With PET-OMAD-S (machine-learned potential), we obtain for Mg2Ge3ZnS6 [P2/m] an incompressibility of 76 GPa.
Calculations on Li2MnSnO4 [Pc, monoclinic] with DFT-r2SCAN yield an incompressibility of 75 GPa.
With DFT-r2SCAN, we obtain for Ta14AuS2 [R-3, rhombohedral] an incompressibility of 214 GPa.
Calculations on Zr6PtBi2 [P-62m, hexagonal] with DFT-r2SCAN yield an incompressibility of 117 GPa.
Experiment gives LaRu4P12 (Im-3) a bulk modulus of 172 GPa (powder, high-pressure synchrotron XRD). Calculations on filled skutterudite LaRu4P12 with DFT-r2SCAN yield an incompressibility of 174 GPa.
With SevenNet-0 (machine-learned potential), we obtain for KLiAl2Si2 [P4mm, tetragonal] an incompressibility of 21 GPa.
With DFT-PBEsol, we obtain for Cd2Mg5Se7 [R3m, rhombohedral] an incompressibility of 49 GPa.
Calculations on NaTiF4 [Pbcn] with r2SCAN+U+rVV10 yield an incompressibility of 56 GPa.
With DFT-r2SCAN, we obtain for ZnInAsSe [R3m, rhombohedral] an incompressibility of 59 GPa.
Calculations on Ca4GeAs [P4/mmm] with DFT-r2SCAN yield an incompressibility of 41 GPa.
Calculations on SrCuBS4 [I4/mcm, tetragonal] with DFT-r2SCAN yield an incompressibility of 41 GPa.
With r2SCAN+U, we obtain for Rh2WO6 [P-31m] an incompressibility of 272 GPa.
Calculations on SrZn4Ga3 [P4/mmm] with DFT-r2SCAN yield an incompressibility of 64 GPa.
Calculations on Ta7Ir [I4/mmm] with SevenNet-0 (machine-learned potential) yield an incompressibility of 215 GPa.
Calculations on NaLi2P [Fm-3m] with PET-OMat-S (machine-learned potential) yield an incompressibility of 39 GPa.
Calculations on Zr2MnRh [P4/mmm, tetragonal] with DFT-r2SCAN yield an incompressibility of 116 GPa.
With r2SCAN+rVV10, we obtain for MnSbS2Cl [Pnma, orthorhombic] an incompressibility of 43 GPa.
Calculations on FePdAl2 [P4/mmm] with SevenNet-0 (machine-learned potential) yield an incompressibility of 156 GPa.
Calculations on HfWCr [Imma, orthorhombic] with DFT-r2SCAN yield an incompressibility of 172 GPa.
Calculations on CaMn(CO3)2 [R-3] with r2SCAN+U yield an incompressibility of 96 GPa.
Calculations on ScTiPbN [P-6m2, hexagonal] with DFT-PBEsol yield an incompressibility of 124 GPa.
Calculations on Zr5P2S4 [R-3m, rhombohedral] with r2SCAN+rVV10 yield an incompressibility of 75 GPa.
With DFT-r2SCAN, we obtain for CaCuAl [Pnma, orthorhombic] an incompressibility of 62 GPa.
Calculations on LaY2Mg9 [R-3m] with DFT-r2SCAN yield an incompressibility of 42 GPa.
Calculations on YHfZn4 [Pmmm, orthorhombic] with DFT-r2SCAN yield an incompressibility of 95 GPa.
Calculations on half-Heusler ScNiBi [F-43m, cubic] with DFT-r2SCAN yield an incompressibility of 99 GPa.
With SevenNet-l3i5 (machine-learned potential), we obtain for In3Au6Bi2Sb [Cm, monoclinic] an incompressibility of 67 GPa.
Calculations on TaPd10Cu4 [I4/m] with DFT-r2SCAN yield an incompressibility of 181 GPa.
Calculations on Pd3Ag2Sb [Cmmm] with DFT-PBEsol (remark: doubtful: it relaxed to a cell whose proportions differ from the given one's by over 8%) yield an incompressibility of 148 GPa.
Calculations on Sr2Ag5Cd5 [Pmmm, orthorhombic] with DFT-r2SCAN yield an incompressibility of 59 GPa.
In experiments on TiOCl (Pmmn), the bulk modulus is 31 GPa (orthorhombic layered oxyhalide, ambient-pressure phase, 300 K, synchrotron x-ray powder diffraction). Calculations on titanium(III) oxide chloride (TiOCl) [Pmmn, orthorhombic] with r2SCAN+D4, Reuss's bound, as under hydrostatic pressure yield an incompressibility of 25 GPa.
With MACE-MPA-0 (machine-learned potential), we obtain for SrMnIrAs2 [F222] an incompressibility of 71 GPa.